DFT results

r2SCAN predicts that NiRuV<sub>6</sub> (Pm-3) has an absorption of a small sphere in water (400 to 700 nm) of 10 μm²/μm³ and an absorption of a small sphere in water (700 to 1350 nm) of 2.3 μm²/μm³.
HSE06 predicts that the (110) surface of PtPd4 (I4/m) (4.3 Å film) has a theoretical band gap of 0.00 eV.
r²SCAN with HSE06 band edges predicts that H in an interstitial position in Cu<sub>2</sub>MgS<sub>4</sub>Ti (I-42m) has a zero phonon line (hole capture at charge -1) of 1.15 eV, a relaxation energy (hole capture at charge -1) of 0.21 eV, an emission peak if radiative (hole capture at charge -1) of 0.94 eV and an emission width at 300 K (hole capture at charge -1) of 0.32 eV.
r2SCAN predicts that Co<sub>3</sub>IrNi<sub>3</sub> (P6<sub>3</sub>/m) has a volume of 11.3 Å³ per atom.
MACE-MPA-0 (machine-learned potential) predicts that AlBiMg<sub>2</sub>O<sub>6</sub> (R3) (biaxial ε<sub>∥</sub> = +0.8%, (0001) plane) has a volume of 11.2 Å³ per atom.
r2SCAN gives Cu<sub>5</sub>Pd<sub>5</sub>Y<sub>2</sub> (Pmmm) a volume of 16.1 Å³ per atom.
r²SCAN shifted to the HSE06 gap predicts that I<sub>4</sub>K<sub>2</sub>MoO<sub>14</sub> (C2/c) has a refractive index at long wavelengths of 1.98, an electronic permittivity of 3.92, a refractive index at 589 nm of 2.04, a birefringence at long wavelengths of 0.136, a birefringence at 589 nm of 0.152 and a Abbe number of 23.
r2SCAN predicts that MgNb2Pt9 (P4/mmm) has an interband ε2 (3 eV) of 31 and an interband ε2 (5 eV) of 7.8.
HSE06 gives I<sub>6</sub>Li<sub>2</sub>U (P-31m) a theoretical least direct gap of 2.57 eV.
DSH predicts that high tridymite (silica) has a theoretical smallest direct gap of 10.56 eV. In experiments on SiO2 (P42/mnm), the optical gap is 8.75 eV (single crystal, 290 K, optical absorption threshold).
r²SCAN+rVV10 gives Ba5YTe6 (C2/m) a field gradient Vzz (Y) of 0.21 ×10²¹ V/m² and a field gradient's asymmetry (Y) of 0.99.
r²SCAN+rVV10 predicts that the BeCu<sub>3</sub>Te<sub>4</sub> (211) surface (I-42m) has a surface energy of 0.56 J/m².
r2SCAN predicts that the AsBaFMn (001) surface (P4/nmm) (remark: may be polar) has a surface energy of 1.36 J/m².
r²SCAN+rVV10 predicts that ordered Rb<sub>0.5</sub>K<sub>0.5</sub>ZnSb (P-3m1) has a distance to the next valence band of 0.00 eV.
PET-OMat-S (machine-learned potential) predicts that ordered Ge<sub>0.2</sub>Si<sub>0.8</sub> (I-4m2) has a lowest optical phonon at the zone centre (negative if imaginary) of 86.88 cm⁻¹.
r2SCAN predicts that NaSi (C2/c) has a strongest infrared line of 205 cm-1, a strongest infrared line's intensity of 62.1 km/mol, a total infrared intensity of 381 km/mol and a highest polar longitudinal frequency of 504 cm-1.